Reported measurements

composition, source, unit-cell volume [Å³]
"NiP3 (NiP3 type, Im-3, 32 atoms per cell, XRD)", measured, 478.7
"ICl3 (P-1, 8 atoms per cell, diffraction)", measured, 243.7